First-principles data

## wurtzite aluminum phosphide (P6$_{3}$mc, No. 186)
AFQMC on cohesion (with the RPA's size correction) results
auxiliary-field QMC cohesive energy E$_{coh}$: 4.31 eV per atom
fraction of the cohesive energy due to electron correlation: 38 %
experimental value: AlP (zincblende, F-43m): cohesive energy = 4.21 eV per atom

## PrCoGe (P4/nmm)
r2SCAN results
mass per unit volume: 7.34 g/cm³
decomposition energy (negative if stable): 37 meV/atom
density of states at the Fermi level: 0.39 per eV per atom

## Ca2 O16 Ti7 (R-3, No. 148), holes
r2SCAN + spin-orbit coupling results
maximum power factor divided by relaxation time at 300 K: 8.4 ×10¹⁰ W/(m K² s)
maximum power factor divided by relaxation time at 600 K: 23 ×10¹⁰ W/(m K² s)
maximum power factor divided by relaxation time at 900 K: 29 ×10¹⁰ W/(m K² s)

## As1 Ba4 La1 S16 Sr12 (I4/m, No. 87)
r2SCAN+rVV10 results
K$_{0}$: 53 GPa

## Sr2AlSbS5 (Cmc21)
r2SCAN results
n (E ∥ a): 2.630
refractive index for light polarized along the b axis: 2.383
refractive index for polarisation parallel to the c-axis: 2.363

## C$_{4}$H$_{6}$NO$_{5}$Rh (P2$_{1}$/c, No. 14)
r2SCAN+rVV10 results
H–C nearest-neighbor distance: 1.09 Å
N–O nearest-neighbor distance: 1.16 Å
C–O nearest-neighbor distance: 1.27 Å
N–Rh nearest-neighbor distance: 1.92 Å

## As3 In5 S3 (Pmm2, No. 25), electron carriers
HSE06 + spin-orbit coupling results
S (300 K, doping 1e+18 cm⁻³): -228 μV/K
S (300 K, doping 1e+19 cm⁻³): -80 μV/K
S (300 K, doping 1e+20 cm⁻³): -23 μV/K

## cubic NaF(100) with an orthorhombic BiF$_{3}$(010) overlayer
r2SCAN+rVV10 with HSE06 band edges results
barrier height for holes going from BiF$_{3}$ to NaF: 0.235 eV
barrier height for electrons going from NaF to BiF$_{3}$: -2.84 eV

## N1 Pt1 Ti1 V2 (P4/mmm, No. 123)
r2SCAN results
volume per atom: 12.7 Å³/atom

## Se4 Sn2 Zr1 (Pbam, No. 55)
r2SCAN+rVV10 results
m$_{e}$*[001]: 0.25 m₀
electron effective mass along a: 3.9 m₀
effective mass of electrons along the crystallographic b axis: 9.5 m₀

## Co5 Ga7 Sc1 (Imm2, No. 44)
r2SCAN + spin-orbit coupling results
spin part of the magnetisation: 0.41 T

## B2 NiMn (Pm-3m), W substituting for Mn, 6.25% W
PBEsol+DMFT results
maximum dynamically screened moment of a d shell in the paramagnetic state: 3.679 μB
maximum equal-time d-shell moment: 3.804 μB

## BiS2 (C2/m)
r2SCAN results
calculated band gap: 1.39 eV
experimental value: optical gap = 1.1 eV (at an unstated temperature, by UV-Vis-NIR spectroscopy)

## Sb1 Sr1 Zr1 (P4/nmm, No. 129)
r2SCAN+rVV10 results
worst-axis ρ$_{0λ}$: 620 ×10⁻¹⁶ Ω m²

## KReO4 (I41/a), at 300 K
r2SCAN results
third-order anharmonic force in classically sampled thermal configurations as a percent of the harmonic force: 14

## Co1 Fe7 (Fmmm, No. 69)
PBEsol results
remark: doubtful
longitudinal sound velocity v$_{l}$ (polycrystalline): 6.937 km s⁻¹
S-wave velocity of the polycrystalline material: 4.201 km s⁻¹
elastic Debye temperature θ$_{D}$: 639.1 K

## Ag1 F4 Li1 (Cmc2$_{1}$, No. 36)
HSE06 results
calculated band gap: 3.39 eV

## LiVO(PO4)·2H2O (Cmce)
r2SCAN+U results
fully spin-polarised energy range at the top of the valence band: 1.53 eV
fully spin-polarised energy range at the bottom of the conduction band: 0.73 eV

## W2SeS3 (Pm)
r2SCAN results
powder SHG coefficient: 15.0 pm/V
largest nonlinear optical coefficient d with fundamental and second harmonic polarised in the same direction: 22.2 pm/V
Miller's rule coefficient Δ: 0.015 pm/V

## Fe2 Lu1 Si2 (I4/mmm, No. 139)
r2SCAN results
logarithmic volume derivative of the magnetic moment: 0.77
B: 130 GPa

## amorphous Al$_{2}$O$_{3}$/crystalline NbAlN$_{2}$ interface, with 2 O/nm² at the interface
r2SCAN with HSE06 band edges results
remark: a learned potential made the glass; doubtful
Schottky barrier height for holes: 4.703 eV

## K4 Ni3 O6 (P1, No. 1)
r2SCAN+U results
splitting between the top valence band and the next same-spin band: 0.02 eV

## Al2 O7 Si2 (C2/m, No. 12)
HSE06 results
mass per unit volume: 3.448 g/cm³
mean nearest-neighbor separation: 1.665 Å
lattice parameter a: 5.940 Å
cell length b: 7.999 Å
unit-cell parameter c: 4.627 Å
β (conventional cell): 103.3 °
experimental value: Al2 O7 Si2 (metakaolinite): density = 2.6 g/cm³ (298 K)

## ordered Fe$_{2}$CoGe$_{0.5}$Si$_{0.5}$ (P-4m2, No. 115)
r2SCAN results
EFG V$_{zz}$ (Co): -0.39 ×10²¹ V/m²
electric field gradient asymmetry η at the cobalt nucleus: 0.30
magnitude of the Co quadrupole coupling constant: 3.92 MHz
highest ν$_{NQR}$(Co): 0.832 MHz
EFG V$_{zz}$ (Ge): 0.04 ×10²¹ V/m²
EFG V$_{zz}$ (Si): 0.01 ×10²¹ V/m²

## Ca2 K1 O10 Ta3 (P2$_{1}$/m, No. 11)
r2SCAN results
remark: with most of the surface rearranged
Wulff-shape surface energy Σγ_hkl A$_{hkl}$/ΣA_hkl: 0.60 J/m2
fraction of the Wulff shape covered by the predominant {hkl} family: 62 %
flatness of the crystal's equilibrium form: 3.3
elongation of the equilibrium morphology: 1.03
Wulff crystal sphericity: 0.70
E$_{f}$ of a 5 nm nanoparticle: -3.094 eV per atom

## (ZnO)$_{0.658}$(In$_{2}$O$_{3}$)$_{0.262}$(Al$_{2}$O$_{3}$)$_{0.081}$ glass
r2SCAN+rVV10 results
remark: a learned potential made the glass
k$_{min}$(300 K) in the Cahill-Pohl model: 0.93 W m-1 K-1
Cahill-Pohl lower limit to the thermal conductivity at high T: 1.0 W m-1 K-1
longitudinal acoustic (LA) sound velocity v$_{LA}$: 5.12 km s⁻¹
transverse speed of sound: 2.56 km s⁻¹

## Y4PtZn3 (P4/mmm)
r2SCAN results
R(450 nm): 44 %
R(550 nm): 47 %
R(633 nm): 51 %
R(650 nm): 51 %

## Ti1 Zn6 Zr5 (Cmmm, No. 65)
r2SCAN results
logarithmic volume derivative of the magnetic moment: 16.7
B: 112 GPa

## Cs2 O6 Rb3 Re1 (C2/m, No. 12)
r2SCAN results
electron effective mass at 19° from the normal to the ab plane: 0.77 m₀
effective mass of electrons along the crystallographic b axis: 0.93 m₀
electron effective mass in a direction tilted 19 degrees from the a axis: 1.3 m₀

## Ge2 I6 V1 (C2/m, No. 12)
r2SCAN+U+rVV10 results
magnitude of the V quadrupole coupling constant: 0.439 MHz
highest ν$_{NQR}$(V): 0.091 MHz

## Ge8 In1 Rb7 Te12 (R3, No. 146)
r2SCAN+rVV10 results
calculated band gap: 1.57 eV

## Co1 Ge2 Zr6 (P-62m, No. 189)
r2SCAN results
width of the hyperbolic region: 0.00 eV
average interband dielectric loss factor ε″ over the 800–2500 nm band: 39